{"compound": "CoS6F2", "space_group": "P-1", "method": "r2SCAN+rVV10", "V_zz(Co) [×10²¹ V/m²]": 9.36, "EFG asymmetry (Co)": 0.84, "magnitude of the Co quadrupole coupling constant [MHz]": 95.1, "highest-frequency Co NQR line [MHz]": 18.8, "V_zz(F) [×10²¹ V/m²]": 8.13, "EFG asymmetry (F)": 0.43}
{"compound": "(101)-oriented TcTe2O6 surface", "space_group": "P-421m", "method": "r²SCAN", "VBM depth below vacuum [eV]": 5.45}
{"compound": "Ca6Cd2N", "space_group": "Fm-3m", "method": "BEEF-vdW", "enthalpy of formation [eV per atom]": -0.44}
{"compound": "CdBeS2", "space_group": "I-42d", "method": "r²SCAN", "maximum squared thickness-shear coupling factor [%]": 0.8, "max. e31,f (clamped film) [C m⁻²]": 0.18, "(e_31,f²/ε)_max [GPa]": 0.4}
{"compound": "Cu3AsS4", "space_group": "Pmn21", "system": "(100)-plane biaxial strain: +1%", "expt.": "unstrained Cu3AsS4 (Pmn21): band gap = 1.24 eV", "method": "HSE", "remark": "doubtful: the result may owe much to the strain of another method's geometry", "calculated bandgap energy [eV]": 0.94}
{"compound": "Sr3Ag4Sn4", "space_group": "Immm", "method": "r²SCAN", "plasma energy [eV]": 4.34, "rms Fermi velocity ⟨v_F²⟩^(1/2) [×10⁵ m/s]": 6.49, "ρλ [×10⁻¹⁶ Ω m²]": 18.9, "minimum unscreened plasma frequency [eV]": 2.48, "maximum Drude plasma frequency [eV]": 5.12, "ρ × λ (best axis) [×10⁻¹⁶ Ω m²]": 14.4}
{"compound": "MnNi2PdPt", "space_group": "P21/m", "method": "r²SCAN", "V_zz(Mn) [×10²¹ V/m²]": 2.27, "EFG asymmetry (Mn)": 0.34, "magnitude of the Mn quadrupole coupling constant [MHz]": 18.1, "highest-frequency Mn NQR line [MHz]": 5.31, "V_zz(Pd) [×10²¹ V/m²]": 0.44}
{"compound": "PdCuAuIn", "space_group": "F-43m", "method": "r²SCAN", "N(E_F) [per eV per atom]": 0.31}
{"compound": "YbTaF7", "space_group": "P21/m", "method": "r²SCAN", "hull distance [meV per atom]": 0.0, "atomization energy per atom [eV per atom]": 5.53, "mass density [g cm⁻³]": 7.45, "heat of formation with spin-orbit effects included [eV per atom]": -3.732}
{"compound": "BaHgSnS4", "space_group": "Pnn2", "system": "Sn-119 Mossbauer data", "method": "r2SCAN+rVV10", "Sn IS vs. CaSnO3 or SnO2 [mm/s]": 1.33, "tin quadrupole splitting Δ [mm/s]": 0.88, "V_zz(Sn) [×10²¹ V/m²]": -10.1, "EFG asymmetry (Sn)": 0.60}
{"compound": "ordered YTe0.5Se0.5", "space_group": "R-3m", "method": "r2SCAN+rVV10", "enthalpy of formation [eV per atom]": -1.81}
{"compound": "AcNiReO6", "space_group": "P312", "method": "r2SCAN+U shifted to the HSE06 gap", "static index of refraction (electronic only)": 2.29, "clamped-ion dielectric permittivity ε(∞)": 5.24, "index of refraction n for 589 nm light": 2.46, "long-wavelength birefringence": 0.074, "birefringence Δn at 589 nm": 0.134, "direct-transition absorption onset at α = 1 × 10⁴ cm⁻¹ [eV]": 2.41}
{"compound": "MnCoCuGe2", "space_group": "Pmma", "method": "r²SCAN", "incompressibility [GPa]": 135}
{"compound": "La3Cu3Bi4", "space_group": "I-43d", "system": "(110) surface", "method": "r²SCAN", "VBM depth below vacuum [eV]": 4.20}
{"compound": "ZnInGaO4", "space_group": "Cmcm", "system": "hole transport", "method": "r2SCAN with spin–orbit coupling", "maximum PF/τ at room temperature [×10¹⁰ W/(m K² s)]": 19, "maximum PF/τ at 600 K [×10¹⁰ W/(m K² s)]": 42, "maximum PF/τ at 900 K [×10¹⁰ W/(m K² s)]": 56}
{"compound": "LaGdO3", "space_group": "Pnma", "method": "r²SCAN", "hull distance [meV per atom]": 36, "atomization energy per atom [eV per atom]": 6.96, "mass density [g cm⁻³]": 7.24}
{"compound": "Tl5U2Br12", "space_group": "C2/m", "method": "r2SCAN+U", "magnetic moment [μ_B/atom]": 0.26}
{"compound": "Y3CuGeSe7", "space_group": "P63", "system": "antimony incorporated on the germanium sublattice", "method": "HSE", "charge-state transition level (+1/0) referenced to the VBM [eV]": 1.24, "charge-state transition level (+1/0) under the CBM [eV]": 0.82, "charge-state transition level (0/-1) referenced to the VBM [eV]": 1.39, "charge-state transition level (0/-1) under the CBM [eV]": 0.67}
{"compound": "Lu6TeS12", "space_group": "R-3", "system": "lattice parameters set to Sc6TeS12 values", "method": "r²SCAN", "lowest optical-branch frequency at the BZ center (negative for an imaginary mode) [cm-1]": 64.95}
{"compound": "NbCr2 on GaN(000-1)", "method": "r2SCAN with HSE06 band edges", "remark": "this method failed its lab check", "electron barrier height [eV]": 0.34, "hole barrier height [eV]": 2.81}
{"compound": "ordered Sn0.125Ge0.875Te", "space_group": "R3m", "system": "calculated at 300 K", "method": "r2SCAN+rVV10", "κ_lat (a axis) [W/(m·K)]": 2.6, "b-axis lattice thermal conductivity [W/(m·K)]": 2.6, "lattice part of the thermal conductivity along c [W/(m·K)]": 1.8}
{"compound": "YbCuSb", "space_group": "P63/mmc", "method": "r2SCAN with spin–orbit coupling", "remark": "The undoped crystal's own electrons and holes change the coefficient by 10 μV/K or more up to 10²¹ per cm³ at 300 K, up to 10²¹ at 600 K and up to 10²¹ at 900 K, and the second set's often at heavier doping and lower temperature too. Those values, of which some even have their sign reversed, hang on the overlap, and on giving electrons and holes the same relaxation time. r2SCAN can close a real gap", "undoped electrical conductivity over relaxation time at room temperature [×10¹⁸ per Ω m s]": 75, "undoped electrical conductivity over relaxation time at 600 K [×10¹⁸ per Ω m s]": 110, "undoped electrical conductivity over relaxation time at 900 K [×10¹⁸ per Ω m s]": 140}
{"compound": "Cs2Np2VSe6", "space_group": "C2/m", "method": "r2SCAN+rVV10", "magnitude of the V quadrupole coupling constant [MHz]": 2.39, "highest-frequency V NQR line [MHz]": 0.511}
{"compound": "Ho2Si4CN6", "space_group": "P21/c", "system": "Sm on Ho's site, site 4e at 0.17 0.07 0.91", "method": "r2SCAN with HSE06 band edges", "remark": "Its formation energy is below zero at every Fermi level, so either the crystal takes up this defect in bulk, or a competing phase that would limit it isn't listed; 4f levels left out", "charge-state transition level (+1/0) referenced to the VBM [eV]": 0.22, "charge-state transition level (+1/0) under the CBM [eV]": 4.21}